Computed values

According to GGA-PBEsol, Ru2 Ta1 Ti1 in P4/mmm has a volume of 14.8 A^3/atom.
According to r2SCAN+rVV10, Cs2 Ge1 S4 Zn1 in C2 has a volume of 30.0 A^3/atom.
According to PBE0, Ag1 Mo1 Nb1 O6 in P1 has a volume of 13.5 A^3/atom.
According to Tersoff (force field), hexagonal diamond Si in P63/mmc (at 2 GPa) has a volume of 19.6 A^3/atom. Measurements on Si (Fd-3m) at ambient pressure find a volume of 20.02 Å³/atom (300 K, diffraction).